Computed values

| crystal | space group | system | method | remark | result | lab value |
|---|---|---|---|---|---|---|
| FrCoTiOF5 | Imma | - | r2SCAN+U shifted to the HSE06 gap | - | optical absorption edge at 1 μm⁻¹ (direct transitions only) 3.79 eV; calculated energy difference ΔE (absorption onset minus band gap) 0.17 eV; optical absorption edge at 10 μm⁻¹ (direct transitions only) 4.58 eV; coefficient of direct absorption for 589 nm light 0.00 per μm; ideal solar cell efficiency for a 0.5 μm thick absorber with direct absorption only 0.4 % | - |
| film of perovskite KTaO3 (110) on tetragonal BaTiO3 (110), fit 2 | - | - | r2SCAN+rVV10 with HSE06 band edges | - | ΔE_v (film relative to the substrate) -0.159 eV; ΔE_c (film relative to the substrate) -0.0133 eV | - |
| Ag5(PO4)F2 | Amm2 | holes | HSE06 + SOC | - | Seebeck coefficient S at T = 300 K and doping concentration 1e+18 cm⁻³ 669 uV/K; Seebeck coefficient S at T = 300 K and doping concentration 1e+19 cm⁻³ 471 uV/K; Seebeck coefficient S at T = 300 K and doping concentration 1e+20 cm⁻³ 273 uV/K; Seebeck coefficient S at T = 300 K and doping concentration 1e+21 cm⁻³ 87 uV/K | - |
| Sr3CaMnO6 | R-3c | (01-12)-oriented surface, outermost layer half a plane of SrCa, subsurface O, from the bulk band edges | r2SCAN+U | - | surface ionization energy 2.7 eV | - |
| Ba2AuGeSi2 | Fmmm | - | r2SCAN | - | elastic stiffness constant C44 33.9 GPa; elastic stiffness constant C55 49.2 GPa; elastic stiffness constant C66 32.9 GPa | - |
| VFeCoZn | F-43m | - | SevenNet-l3i5 (machine-learned potential) | - | Hill shear modulus 34.54 GPa; Young's modulus E in the Hill approximation 98.83 GPa; C11 252.2 GPa; C12 231.5 GPa; C44 72.59 GPa; polycrystalline Poisson's ratio ν (Hill average) 0.431 | - |
| CsSc3Ru2Sn | I4/mmm | - | r2SCAN | - | net magnetic moment μ 0.0 Bohr magnetons per atom | - |
| zinc-blende GaAs | - | sodium incorporated on the gallium sublattice (Na_Ga) | DD-RSH-CAM | further charges may be stable | ZPL energy for hole capture by the -2 charge state 0.78 eV; average phonon energy for hole capture in charge state -2 17 meV | - |
| LiAg3O2 | Pn-3m | - | r2SCAN | - | density of electronic states g(E) within roughly 0.4 eV on either side of the Fermi level 0.473 states/eV per atom | - |
| Imma SiB3(010) on P4/nmm LaSF(001) | - | - | r2SCAN+rVV10 with HSE06 band edges | - | ΔE_v (film relative to the substrate) 1.50 eV; ΔE_c (film relative to the substrate) 1.33 eV | - |
| FeGa2O4 | I41/amd | - | r2SCAN+U | - | electron DOS effective mass 0.30 m₀; effective density of states in the conduction band at 300 K 4.1e+18 cm⁻³; energy separation to the next conduction band of the same spin 1.58 eV; valence-band hole effective mass 3.9 m₀; effective hole mass for density of states calculations 3.5 m₀; effective density of states in the valence band at 300 K 1.6e+20 cm⁻³ | - |
| LaH2I | R-3m | - | PET-OMAD-S+D3(BJ) (machine-learned potential) | - | min. optical phonon freq. at Γ (imag. as negative) 46.43 cm-1 | - |
| Ba3SrNb2O9 | P-3m1 | - | PET-MAD-S 1.6 (machine-learned potential) | - | mean atomic volume 16 Å³ per atom | Ba3SrNb2O9 (P63/mmc): volume 16.33 Å³/atom (diffraction) |
| Heusler ScCo2Sn | - | - | r2SCAN | - | D(E_F) with spin-orbit interaction 0.26 per eV per atom | - |
| CsCaCo2Cl8 | P-1 | - | HSE06 | - | max abs(m) in Co atomic spheres 2.75 μB; max abs(m) in Cl atomic spheres 0.19 μB | - |
| K2PbSeSO8 | R3m | - | r2SCAN | doubtful: the cell and its end members may not have kept one structure | energy of mixing ΔE_mix (reference states: K2PbS2O8 and K2PbSe2O8, both in space group R-3m) 3.949 meV atom⁻¹ | - |
| KSrAs | F-43m | on the lattice of KSrP | QSGW | - | calculated E_gap 2.5 eV | - |
| Zn2SnO4 | P4122 | at 600 K | r2SCAN | - | κ_L 4.7 W/(m·K); isotopically pure lattice thermal conductivity 4.7 W/(m·K); lattice thermal conductivity at a grain size of 100 nm 2.9 W/(m·K); phononic thermal diffusivity 1.4 mm²/s; volumetric heat capacity at constant volume 3.35 MJ/(m³ K); heat-capacity-weighted relative anharmonic linewidth (% of phonon frequency) 4.9 | - |
| K2CmF6 | Immm | - | r2SCAN | - | energy offset ΔE to the next same-spin valence band 0.20 eV; energy separation between the spin-up and spin-down valence-band maxima 0.87 eV | - |
| CuZnSi2O6 | C2/c | - | HSE06 | - | calculated E_gap 3.9 eV | - |
| WC-type MoP (10-11) grown on tetragonal LaOF (001) | - | - | r2SCAN+rVV10 | this method failed a lab check: work of separation | W_sep 1.35 J m⁻² | - |
| PdSiTe3 | C2/m | - | r2SCAN+rVV10 | - | nearest-neighbour bond length d(Si–Te) 2.52 Å; nearest-neighbour bond length d(Pd–Te) 2.62 Å | - |
| Cu2CdGeSe2S2 | Fmm2 | periodic 1/1 multilayer | HSE06 | - | S–neighbour distance averaged over the 4 closest atoms 2.369 Å | - |
| Mn5Sb(PO4)6 | P1 | 121Sb Mössbauer resonance | r2SCAN | - | Sb Mössbauer isomer shift with respect to InSb 9.47 mm/s; electric quadrupole interaction parameter eQV_zz for antimony -2.21 mm/s; antimony electric field gradient (V_zz) 5.03 ×10²¹ V/m²; EFG asymmetry (Sb) 0.09 | - |